At the r²SCAN level, AlHf$_{4}$P [P4/mcc] shows an unscreened Drude ħω_p of 3.28 eV, a lowest unscreened intraband plasma energy over electric-field directions of 2.50 eV, a first (lowest) plasmon energy of 17.03 eV, a solar absorptivity of the opaque material of 44 %, a VLT (10 nm film) of 23 % and a hyperbolic bandwidth of 0.00 eV. At the r²SCAN level, In$_{2}$Au [I4/mcm] shows an atomic volume of 22 Å3/atom. As measured, In2Au (Fm-3m) has a volume of 22.91 Å³/atom (diffraction). At the GGA-PBEsol level, Ca2SnTe3 [Immm] (remark: without LO-TO splitting) shows a highest Γ-point phonon frequency of 179 cm⁻¹. According to r²SCAN+U, CaFe$_{2}$C$_{4}$O$_{12}$ [P$\bar{1}$] has a ΔE vs. competing phases of 5 meV atom⁻¹. At the r²SCAN+rVV10 level, NpSrRbBr$_{6}$ [P$\bar{3}$1c] shows an E(VB) − E(VB−1) in the spin channel of the valence-band maximum of 0.00 eV and a depth of the opposite-spin valence-band top below the VBM of 2.17 eV. According to DFT-LDA, Pd substituting for Pt in PtNi3GeSi3 [R3] (1 in 4) has a density of electronic states g(E) within roughly 0.4 eV on either side of the Fermi level of 0.403 states/eV per atom. According to r²SCAN, ThRhGa [P-62m] has an optical absorption per unit volume of a small spherical particle in water between 400 and 700 nm of 14 μm²/μm³ and an optical absorption per unit volume of a small spherical particle in water between 700 and 1350 nm of 5.0 μm²/μm³. At the r²SCAN+rVV10 level, Pd$_{2}$RbSe$_{3}$ [R$\bar{3}$m] shows a valence-band separation E$_{v1}$ − E$_{v2}$ of 0.00 eV. At the r²SCAN+rVV10 level, OsKCsBr$_{6}$ [C2] shows a m$_{e}$* (⊥ ab) of 48 m_e. According to GGA-PBEsol, Ga$_{2}$AgPd [P4/mmm] has an atomic volume of 15 Å3/atom. At the r²SCAN level, NaTl2RuF6 [Fm-3m] shows a Ru–F nearest-neighbor distance of 2.01 Å, a Na–F nearest-neighbor distance of 2.25 Å and a Tl–F nearest-neighbor distance of 3.01 Å. According to r²SCAN+rVV10, GeSi$_{2}$As$_{3}$ [C2/m] has a shear elastic modulus of 23.6 GPa, a Young's modulus of 57.0 GPa, a Poisson's ratio ν of 0.21, a mass density of 4.22 g/cm3, a bulk modulus of 21.9 GPa and an A^U of 4.8. According to DD-RSH-CAM, Li on Be's site in Zn4BeS5 [I-4m2] (remark: further charges may be stable) has a (-1/+1) level relative to the valence band maximum of 0.45 eV and a (-1/+1) level's depth below the conduction band minimum of 4.01 eV. At the r²SCAN level, Ni$_{2}$BaGe$_{2}$ [I4/mmm] shows a shear elastic modulus of 18 GPa and a Young's modulus of 49 GPa. According to GGA-PBEsol, BiInZn$_{3}$Se$_{6}$ [R3] has an atomic volume of 26 Å3/atom. According to r²SCAN, HfRh4 [I4/m] has an optical absorption per unit volume of a small spherical particle in water between 400 and 700 nm of 8.0 μm²/μm³ and an optical absorption per unit volume of a small spherical particle in water between 700 and 1350 nm of 2.4 μm²/μm³. According to GGA-PBEsol, the (10$\bar{1}$0) facet of CuCoRu [P$\bar{3}$m1] (slab thickness = 4.5 Å) has a density of electronic states g(E) within roughly 0.2 eV on either side of the Fermi level of 1.204 states/eV per atom, a spin polarisation near the Fermi level of -5.64 % and a largest local magnetic moment (spin contribution) of 1.590 μ_B. According to r²SCAN, the 119Sn Mössbauer spectrum of strontium stannate [C2/c] has an average isomer shift relative to CaSnO$_{3}$ or SnO$_{2}$ of 0.29 mm/s. At the ensemble Monte Carlo (on r²SCAN's valleys corrected by HSE06, with an input set by hand) level, pyrite-type ZnSe2 [Pa-3] (bands: hse06, direction: fastest, kelvin: 300, field: 100, length: 50, deformation: 0.5) (remark: with an input chosen by hand, with couplings borrowed from higher states) shows a peak electron drift velocity of 0.54 10⁷ cm/s, a field strength at which the electron drift velocity rises to 90% of its maximum of 82 kV/cm, a drop in electron drift velocity from its peak to its value at twice the peak field of 10 %, an electron drift velocity v$_{d}$ at E = 100 kV/cm of 0.52 10⁷ cm/s, an average carrier energy for electrons under a 100 kV/cm applied field of 0.097 eV and an electron v$_{avg}$ from x = 0 to 50 nm under an applied field of 100 kV/cm of 0.53 10⁷ cm/s. At the r²SCAN level, the 193Ir Mössbauer spectrum of IrNiHf$_{2}$ [P2$_{1}$/m] shows a δ(Ir) relative to metallic Ir of 2.41 mm/s. According to r²SCAN, a WRh$_{3}$/AlN(0001) stack has an interfacial energy γ of 2.48 J/m^2. According to r²SCAN, AgMn(SeO4)2 [C2/m] has an atomic volume of 13 Å3/atom. At the r²SCAN level, IrLa$_{2}$Ca [R$\bar{3}$m] shows an unscreened Drude ħω_p of 3.17 eV, a first (lowest) plasmon energy of 10.24 eV, a −ε$_{1}$/ε$_{2}$ at 633 nm of 0.70, a solar absorptivity of the opaque material of 44 %, a VLT (10 nm film) of 54 % and a hyperbolic bandwidth of 0.00 eV. At the r²SCAN level, the (101) facet of CuRh$_{2}$Mg$_{3}$ [P4/mmm] (slab thickness = 11.9 Å) shows a WF of 3.5 eV. At the r²SCAN with HSE06 band edges level, a Pt/GaSb(110) stack (remark: this method failed a lab check: a barrier's change between two contacts on one III–V crystal; this method failed a lab check: a barrier's change between two nitrides or other such compounds on Si or Ge) shows an n-SBH of 0.41 eV and a p-SBH of 0.13 eV. According to HSE06+BSE, MgSc2GeO6 [R3] has a binding energy of the lowest Q = 0 exciton of 0.928 eV, an excitation energy of the lowest-lying bright excitonic state of 5.413 eV and a refractive index at λ = 589 nm from the Bethe–Salpeter equation of 2.039. At the r²SCAN with HSE06 band edges level, a Cd-on-Mg antisite defect ($\mathrm{Cd_{Mg}}$) in CdMg$_{2}$S$_{3}$ [Fdd2] (Wyckoff position 8a (0, 0, 0.5)) shows an unpaired electron count at charge +1 of 1 and an unpaired electron count at charge 0 of 0.00. At the r²SCAN + SOC level, GaSr$_{3}$P$_{3}$ [Cmce] (remark: The undoped crystal's own electrons and holes change the coefficient by 10 μV/K or more up to 10¹⁸ per cm³ at 900 K, and the second set's often at heavier doping and lower temperature too. Those values hang on the gap, and on giving electrons and holes the same relaxation time. r2SCAN usually makes a gap too narrow. HSE06 gives these bands a gap of 1.37 eV) shows a S$_{undoped}$(600 K) with DOS scattering of -647 μV K⁻¹ and a S$_{undoped}$(900 K) with DOS scattering of -501 μV K⁻¹. At the r²SCAN+rVV10 level, non-crystalline Al$_{0.85}$Si$_{0.15}$O$_{0.63}$N$_{0.63}$ (remark: a learned potential made the glass) shows an electronic dielectric constant of 3.54 and a static permittivity ε$_{s}$ of 9.52. At the r²SCAN level, AlCd$_{2}$AgO$_{4}$ [I$\bar{4}$2m] (T/K = 300) shows a frequency at which the normalised accumulated lattice thermal conductivity reaches 50% of 65 cm⁻¹ and a frequency at which the normalised accumulated lattice thermal conductivity reaches 90% of 269 cm⁻¹. At the HISS+SOC level, Zr$_{3}$Mg [P$\bar{6}$m2] (remark: without LO-TO splitting) shows a highest Γ-point phonon frequency of 231 cm⁻¹. At the EAM (force field) level, PtCoFe$_{2}$ [I4/mmm] shows an atomic volume of 12 Å3/atom.